DFT results

Formula  Space group  Case  Theory  Remark  Result  experimental value
a-Sn₀.₅₃Si₀.₂₇Ga₀.₂O₁.₉  -  -  r2SCAN+rVV10  a learned potential made the glass  phonon entropy S_ph (T = 300 K) 2.16 k_B per atom; zero-point energy per atom 79.0 meV/atom  -
monoclinic MnF₄  P2₁/c  -  r2SCAN+U+rVV10  -  heat capacity at 50 K and constant volume 16.5 J/(mol K); heat capacity at 100 K and constant volume 42.0 J/(mol K); heat capacity at 200 K and constant volume 77.5 J/(mol K); heat capacity at 298 K and constant volume 96.0 J/(mol K); heat capacity at 600 K and constant volume 115.5 J/(mol K); heat capacity at 1000 K and constant volume 121.0 J/(mol K)  -
a-Hf₀.₅₇Al₀.₄₃O₁.₇₈₅  -  -  r2SCAN+rVV10  a learned potential made the glass  phonon entropy S_ph (T = 300 K) 2.09 k_B per atom; zero-point energy per atom 76.8 meV/atom  -
tetragonal Al₂PtV  P4/mmm  -  PBEsol+DMFT  -  Sommerfeld coefficient 18.956 mJ/(mol K²)  -
La4SbAs2Te  P2/m  -  r2SCAN+rVV10  -  E above hull 4 meV/atom; cohesive energy E_c 5.34 eV/atom; N(E_F) 0.29 per eV per atom; bare Sommerfeld coefficient 5.44 mJ/(mol K²); crystal density 6.25 g cm⁻³; heat of formation with spin-orbit effects included -1.801 eV/atom  -
orthorhombic PtRhHf  Imm2  -  PBEsol+DMFT  -  Sommerfeld coefficient 5.817 mJ/(mol K²)  -
amorphous Zr50Hf42La8 oxide  -  -  r2SCAN+rVV10  a learned potential made the glass  phonon entropy S_ph (T = 300 K) 2.41 k_B per atom; zero-point energy per atom 66.6 meV/atom  -
cubic VS₂  Fd3̄m  -  PBEsol+DMFT  -  Sommerfeld coefficient 7.701 mJ/(mol K²)  -
Fe7Ga  Im-3m  -  r2SCAN, quasi-harmonic to first order, at constant pressure, with the electrons' part, if any  -  r2SCAN-calculated heat capacity Cp at 300 K 188.0 J/(mol K)  -
rhombohedral Cu₃Ni₂Co₂(0001) surface  R3̄m  14.3 Å thick  PBEsol+DMFT  -  Sommerfeld coefficient 149.31 mJ/(mol K²)  -
orthorhombic Zn₅Pd₆Mn  Cmmm  -  r2SCAN meta-GGA  -  E above hull 7 meV/atom; cohesive energy E_c 3.51 eV/atom; N(E_F) 0.20 per eV per atom; bare Sommerfeld coefficient 5.6 mJ/(mol K²); crystal density 10.02 g cm⁻³  -
V2AuS4  Imm2  (110) surface, 6.1 Å film  PBEsol+DMFT  -  Sommerfeld coefficient 10.038 mJ/(mol K²)  -
orthorhombic AgBaGe  Pmma  -  r2SCAN meta-GGA  -  E above hull 49 meV/atom; cohesive energy E_c 3.39 eV/atom; N(E_F) 0.30 per eV per atom; bare Sommerfeld coefficient 2.16 mJ/(mol K²); crystal density 6.07 g cm⁻³  -
InTe  Fm-3m  -  DFT (PBEsol)  -  directionally averaged linear coefficient of thermal expansion (CTE) at 300 K 19.93 ppm/°C; macroscopic Grüneisen parameter at 300 K 2.053; C_P(T = 300 K) 51.62 J/(mol K); entropy at 298.15 K 99.88 J/(mol K)  InTe (I4/mcm): heat capacity = 50.68 J/(mol K) (298.15 K, adiabatic calorimetry), standard entropy = 102 J/(mol K) (298.15 K, adiabatic calorimetry)
tetragonal Ni₇SbAs₂  I4/mmm  element: Sb  PBEsol, harmonic  -  edge ratio ν_high/ν_low of the lowest-frequency vibrational band gap calculated with PBEsol (1 if no gap opens) 1.05; E_ZPE from PBEsol phonons 33.4 meV/atom; PBEsol vibrational entropy S_vib at 298 K 315 J/(mol K); mean vibration frequency ⟨ω⟩ of antimony atoms with the PBEsol functional 148 cm⁻¹; PBEsol ⟨F⟩ of Sb 180 N/m; Sb RMS thermal displacement per Cartesian direction at 0 K from PBEsol 0.0336 Å  -
La2AuZn4Ga3  P-4m2  -  r2SCAN meta-GGA  -  E above hull 22 meV/atom; cohesive energy E_c 3.15 eV/atom; N(E_F) 0.35 per eV per atom; bare Sommerfeld coefficient 8.2 mJ/(mol K²); crystal density 7.94 g cm⁻³; heat of formation with spin-orbit effects included -0.583 eV/atom  -